Calculated properties

## PSiTl (R3m, #160)
DFT-PBEsol results
minimum optical phonon frequency ω_min at the Γ point (imaginary modes negative): 29.57 cm-1

## In3GaN2As2 (Amm2)
DFT-HSE06 results
minimum optical phonon frequency ω_min at the Γ point (imaginary modes negative): 51.06 cm-1

## As₂F₂O₆Ti (P-3m1, #164), same cell size and shape as HfAs₂O₆F₂
HSE06+D3 results
minimum optical phonon frequency ω_min at the Γ point (imaginary modes negative): 52.69 cm-1

## TiNH (F-43m), +4.5% shear strain between [001] and [110]
DFT-PBEsol results
minimum optical phonon frequency ω_min at the Γ point (imaginary modes negative): 197.7 cm-1

## β-digallium triselenide (Cc, #9), ε_biax = +4.5% in the (010) plane, all other strains zero
DFT-r2SCAN results
minimum optical phonon frequency ω_min at the Γ point (imaginary modes negative): 53.24 cm-1
relative permittivity εr (electronic contribution, averaged over directions): 6.735
long-wavelength index of refraction (isotropic average): 2.595
experiment: unstrained Ga2Se3 (F-43m): refractive index 2.7 (Wemple-DiDomenico fit to the index from reflectance below the gap); unstrained Ga2Se3 (phase not stated): electronic permittivity 8.9

## Ga₅In₃P₈ (R3m, #160)
DFT-PBEsol results
minimum optical phonon frequency ω_min at the Γ point (imaginary modes negative): 32.90 cm-1
lattice thermal conductivity (κxx + κyy + κzz)/3 at 300 K: 31.86 W/(m K)
in-plane (⊥ c) lattice thermal conductivity at 300 K: 36.51 W/(m K)
c-axis component of the lattice thermal conductivity tensor at 300 K: 22.55 W/(m K)
average lattice thermal conductivity of the isotopically pure crystal at 300 K: 32.97 W/(m K)

## TaIr5 (Cmmm), +0.75% biaxial strain in the (001) plane
DFT-r2SCAN results
minimum optical phonon frequency ω_min at the Γ point (imaginary modes negative): 111.6 cm-1

## ZrTeHCl (R3m)
BEEF-vdW results
minimum optical phonon frequency ω_min at the Γ point (imaginary modes negative): 127.0 cm-1

## InK₂O₄Tl (P2/m, #10)
r²SCAN+D3(BJ)-ATM results
minimum optical phonon frequency ω_min at the Γ point (imaginary modes negative): 94.99 cm-1
relative permittivity εr (electronic contribution, averaged over directions): 4.054
long-wavelength index of refraction (isotropic average): 2.013

## Ag₄BrI₃ (I-42m, #121)
DFT-PBEsol results
minimum optical phonon frequency ω_min at the Γ point (imaginary modes negative): 24.25 cm-1

## BaH₃Sc₃Sn₃Sr₂ (R32, #155)
DFT-PBEsol results
minimum optical phonon frequency ω_min at the Γ point (imaginary modes negative): 57.36 cm-1

## Y2CoPtB (P4/mmm), -1.5% biaxial strain in the (110) plane
MACE-MPA-0 (machine-learned potential) results
minimum optical phonon frequency ω_min at the Γ point (imaginary modes negative): -53.32 cm-1

## AgCdCuSnTe₄ (I-4, #82), same cell size and shape as AgCuZnSnTe₄
DFT-PBEsol results
minimum optical phonon frequency ω_min at the Γ point (imaginary modes negative): 23.73 cm-1

## FeTi₂ (Cmcm, #63)
DFT-PBEsol results
minimum optical phonon frequency ω_min at the Γ point (imaginary modes negative): 134.2 cm-1

## Al₃Ni₂ (Immm, #71), +2% isotropic strain within the (100) plane
DFT-r2SCAN results
minimum optical phonon frequency ω_min at the Γ point (imaginary modes negative): 81.30 cm-1

## CNRuTi (Amm2, #38)
PET-OMat-S (machine-learned potential) results
minimum optical phonon frequency ω_min at the Γ point (imaginary modes negative): 83.09 cm-1

## BaSe2Te (Cc)
DFT-r2SCAN results
remark: doubtful: it relaxed to a cell whose proportions differ from the given one's by over 8%
minimum optical phonon frequency ω_min at the Γ point (imaginary modes negative): 25.69 cm-1

## Cu₂InPd₂Sn (I4mm, #107), +1.6% isotropic strain within the (110) plane
PET-OMAD-S (machine-learned potential) results
minimum optical phonon frequency ω_min at the Γ point (imaginary modes negative): 71.02 cm-1

## double perovskite Ba₂NbO₆Sc
DFT-PBEsol results
minimum optical phonon frequency ω_min at the Γ point (imaginary modes negative): 81.75 cm-1

## TiSn2S3Se3 (R3)
rVV10 results
minimum optical phonon frequency ω_min at the Γ point (imaginary modes negative): 51.15 cm-1

## AlIn₂P₂Sb (P3m1, #156)
DFT-PBEsol results
minimum optical phonon frequency ω_min at the Γ point (imaginary modes negative): 43.74 cm-1
lattice thermal conductivity (κxx + κyy + κzz)/3 at 300 K: 29.02 W/(m K)
in-plane (⊥ c) lattice thermal conductivity at 300 K: 31.46 W/(m K)
average lattice thermal conductivity of the isotopically pure crystal at 300 K: 29.33 W/(m K)

## LuPd2Sn (Fm-3m), +2.25% shear strain between [001] and [110]
DFT-PBEsol results
minimum optical phonon frequency ω_min at the Γ point (imaginary modes negative): 73.28 cm-1
λe-ph: 0.783
mean free path of electrons at 300 K: 3.958 nm
experiment: unstrained LuPd2Sn (Fm-3m): electron–phonon coupling constant 0.58 (polycrystal, by McMillan's formula, inverted McMillan formula from Tc and the Debye temperature)

## Cd₃MgSeTe₃ (P3m1, #156), ε_[11-20] = +0.75%, uniaxial
DFT-PBEsol results
minimum optical phonon frequency ω_min at the Γ point (imaginary modes negative): 23.82 cm-1

## C9Si (R3m)
GFN1-xTB (tight binding) results
minimum optical phonon frequency ω_min at the Γ point (imaginary modes negative): 216.5 cm-1

## Cd₂MgS₅Zn₂ (R3m, #160)
DFT-PBEsol results
minimum optical phonon frequency ω_min at the Γ point (imaginary modes negative): 32.32 cm-1
relative permittivity εr (electronic contribution, averaged over directions): 5.724
lattice thermal conductivity (κxx + κyy + κzz)/3 at 300 K: 7.684 W/(m K)
in-plane (⊥ c) lattice thermal conductivity at 300 K: 9.099 W/(m K)
average lattice thermal conductivity of the isotopically pure crystal at 300 K: 7.956 W/(m K)
long-wavelength index of refraction (isotropic average): 2.393

## Cl₆PdSe₂ (P-1, #2), P = 4 GPa
rVV10 results
minimum optical phonon frequency ω_min at the Γ point (imaginary modes negative): 46.98 cm-1

## PtPdNi2Si2 (P4mm)
DFT-PBEsol results
minimum optical phonon frequency ω_min at the Γ point (imaginary modes negative): 107.1 cm-1

## Cd3Hg3Se5Te (P3m1)
PET-OMAD-S (machine-learned potential) results
minimum optical phonon frequency ω_min at the Γ point (imaginary modes negative): 14.91 cm-1

## CoNiP₄W₂ (P-3m1, #164)
DFT-PBEsol results
minimum optical phonon frequency ω_min at the Γ point (imaginary modes negative): 100.8 cm-1

## SrAg2GaGe (I4mm)
DFT-r2SCAN results
minimum optical phonon frequency ω_min at the Γ point (imaginary modes negative): 51.61 cm-1

## H₂SeSi (Cm, #8), same cell size and shape as SiSH₂
rVV10 results
minimum optical phonon frequency ω_min at the Γ point (imaginary modes negative): 98.31 cm-1

## BiI₆Li₂Na (R3, #146)
DFT-PBEsol results
minimum optical phonon frequency ω_min at the Γ point (imaginary modes negative): 37.46 cm-1
relative permittivity εr (electronic contribution, averaged over directions): 5.221
long-wavelength index of refraction (isotropic average): 2.285
double refraction (ne − no): -0.035